DFT results

| formula | space group | system | experimental value | theory | remark | result |
|---|---|---|---|---|---|---|
| Co1 S5 U2 | C2/c, No. 15 | under biaxial strain of +4.5% in the (001) plane, other dimensions fixed | - | HISS | - | maximum site-projected spin moment 1.869 μB |
| Ba2UCrO6 | Fm-3m | - | - | r2SCAN meta-GGA | - | maximum site-projected spin moment 2.755 μB |
| Ca1 Cd1 O4 V1 | Cm, No. 8 | - | - | mTASK | - | maximum site-projected spin moment 1.159 μB |
| Mn1 O6 Sn2 Zn1 | R3, No. 146 | - | - | r2SCAN meta-GGA | - | maximum site-projected spin moment 4.338 μB |
| Fe1 Lu1 O3 | R-3c, No. 167 | - | Fe1 Lu1 O3 (P63cm): ordered moment = 2.84 μB (for Fe, 6 K, neutron diffraction) | LAK | - | maximum site-projected spin moment 4.199 μB |
| Mn2 S6 Zr1 | P-3m1, No. 164 | - | - | r²SCAN+rVV10 | - | maximum site-projected spin moment 3.266 μB |
| Cl2 Co2 O3 Te1 | P2<sub>1</sub>/m, No. 11 | 2D form, 2L | - | HISS | - | maximum site-projected spin moment 2.685 μB |
| titanite-type CaGe2O5 | C2/c | Re substituting for Ca, 16.7% Re | - | HSE06 hybrid DFT | doubtful: the result may have an error that comes from the set-up or the analysis | maximum site-projected spin moment 1.802 μB |
| perovskite YTiO<sub>3</sub> | Pnma, No. 62 | - | ordered moment = 0.753 μB (for Ti, the component along the 7.6 Å axis, at 2 K, by neutron diffraction, on a powder) | r2SCAN meta-GGA | - | maximum site-projected spin moment 0.713 μB |
| Cl1 Gd1 O4 W1 | C2/m, No. 12 | - | - | DFT (PBEsol) | - | maximum site-projected spin moment 6.875 μB |
| H4 Na2 Ni1 O10 Se2 | P-1, No. 2 | - | - | DFT-LDA | - | maximum site-projected spin moment 1.575 μB |
| Au1 Co1 F6 | P-1, No. 2 | - | - | r²SCAN+rVV10 | - | maximum site-projected spin moment 3.139 μB |
| Mo2 Se2 Te4 V1 | P3m1, No. 156 | under biaxial strain of +2% in the (0001) plane, other dimensions fixed | - | rev-vdW-DF2 | - | maximum site-projected spin moment 1.056 μB; strain energy E<sub>s</sub> 8.632 meV/atom; mean in-plane normal stress in the tension-positive convention 2.725 GPa |
| BaNiC2O6 | R-3m | - | - | HSE06 hybrid DFT | not the ground state | maximum site-projected spin moment 1.790 μB |
| Li1 Nd1 Se2 | R-3m, No. 166 | - | - | B3PW91 | - | maximum site-projected spin moment 2.862 μB |
| Cd2 Fe1 Se1 Te2 | C2/m, No. 12 | using the FeGe<sub>2</sub>SeTe<sub>2</sub> cell parameters | - | HSE06 hybrid DFT | doubtful: the cell's symmetry or starting geometry may have kept it from a lower structure | maximum site-projected spin moment 3.424 μB |